compound & symmetry & measured & theory & volume [Å³/atom] \\
\hline
rhombohedral In3S & R-3m & - & DFT-PBEsol & 24 \\
tetragonal magnesium telluride (MgTe) & P42/mnm & MgTe (P63mc): volume 32.42 Å³/atom (diffraction) & DFT-PBEsol & 35 \\
rhombohedral Hf2Ru3Ni & R-3m & - & DFT-r2SCAN & 15 \\
monoclinic SnGe3SSe3 & Pm & - & SevenNet-l3i5 (machine-learned potential) & 25 \\
rhombohedral zinc cyanamide (ZnCN2) & R-3m & ZnCN2 (I-42d): volume 13.16 Å³/atom (293 K, diffraction) & B3PW91 & 11 \\
orthorhombic YRuAl & Pnma & - & DFT-r2SCAN & 19 \\
Pd5SbSe & P4/mmm & - & DFT-r2SCAN & 17 \\
tetragonal Y2HfPt9 & P4/mmm & - & DFT-r2SCAN & 17 \\